{"formula": "DyMgIn", "sg": "P-62m", "xc": "r²SCAN", "plasma energy [eV]": 1.8, "root mean square Fermi speed [×10⁶ m/s]": 0.49, "coupling weighted logarithmic mean phonon energy [meV]": 12, "coupling weighted root mean square phonon energy [meV]": 14, "lambda times mean square phonon energy [meV²]": 19, "phonon energy below which half of lambda lies [meV]": 12}
{"formula": "rhombohedral HfSrP2 (11-20)", "sg": "R3m", "case": "7.6 Å film", "xc": "HISS", "surface ionization energy [eV]": 3.98}
{"formula": "O-terminated diamond (111)/TiSi2 interface", "xc": "r²SCAN with HSE06 band edges", "remark": "this method failed its lab check", "electron barrier [eV]": 3.72, "hole barrier [eV]": 1.58}
{"formula": "tetragonal AlMn3Ti4", "sg": "P4/mmm", "xc": "r²SCAN", "shear modulus [GPa]": 66}
{"formula": "amorphous Zr0.83Hf0.09Ti0.08Ox", "xc": "r²SCAN+rVV10", "remark": "a learned potential made the glass", "density [g/cm³]": 5.633, "Young's modulus [GPa]": 121.979, "mean coordination of the cations": 6.385, "mean bond length [Å]": 2.114, "formation energy [eV/atom]": -3.623}
{"formula": "cubic perovskite RuBaO3", "case": "at 12 GPa", "experiment": "RuBaO3 (R-3m) at ambient pressure: volume 13.78 Å³/atom (diffraction)", "xc": "GGA-PBEsol", "remark": "doubtful", "volume [Å³ per atom]": 11.8}
{"formula": "rhombohedral Ga2Zn2Pt2Mg", "sg": "R-3m", "xc": "r²SCAN", "quadrupole coupling size (Zn) [MHz]": 9.35, "highest NQR line (Zn) [MHz]": 2.81, "field gradient Vzz (Ga) [×10²¹ V/m²]": 11.9, "field gradient's asymmetry (Ga)": 0.00, "quadrupole coupling size (Ga) [MHz]": 49.2, "highest NQR line (Ga) [MHz]": 24.6}
{"formula": "Cs2LiCuCl6", "sg": "I4/mmm", "xc": "r²SCAN+rVV10", "mean electron effective mass [electron masses]": 6.40}
{"formula": "Be3Zn3SeTe5", "sg": "P3m1", "case": "Sb substituting for Te (site 5 of 5), 1 in 15", "xc": "BEEF-vdW", "substitution energy [eV]": 1.25}
{"formula": "trigonal AuNiAs2", "sg": "P-3m1", "xc": "r²SCAN", "width of hyperbolic range [eV]": 0.00, "mean interband ε2 from 800 to 2500 nm": 43}
{"formula": "tetragonal Mn2ScGe2", "sg": "I4/mmm", "xc": "r²SCAN", "states at the Fermi level [per eV per atom]": 0.68}
{"formula": "monoclinic Hg2Cd2MgO5", "sg": "C2/m", "xc": "vdW-DF-C09", "remark": "doubtful: it includes the strain energy of another functional's geometry", "energy of mixing from MgCd4O5 and MgHg4O5 in the I4/m structure [meV/atom]": -7.380}
{"formula": "trigonal AcH2I", "sg": "P-3m1", "xc": "r²SCAN+rVV10", "volume [Å³ per atom]": 23.0}
{"formula": "monoclinic SrFe2(PO4)2·2H2O", "sg": "C2/m", "xc": "r²SCAN+U", "electrons per atom (filled shells, Fe 3d)": 6.2, "band centre from the valence band top (filled shells, Fe 3d) [eV]": -3.17, "electrons per atom (filled shells, H 1s)": 0.4, "band centre from the valence band top (filled shells, H 1s) [eV]": -9.28, "electrons per atom (filled shells, P 3p)": 1.0, "band centre from the valence band top (filled shells, P 3p) [eV]": -6.46}
{"formula": "hexagonal AuSn (10-11) grown on monoclinic HgCdO2 (100)", "xc": "r²SCAN+rVV10", "remark": "this method failed a lab check: work of separation", "work of separation [J/m²]": 0.93}
{"formula": "HfO2", "sg": "Pmn21", "xc": "G0W0+BSE", "remark": "doubtful: the k-points may have missed a band edge, or a crossing of bands", "binding energy of the lowest direct exciton [eV]": 0.637}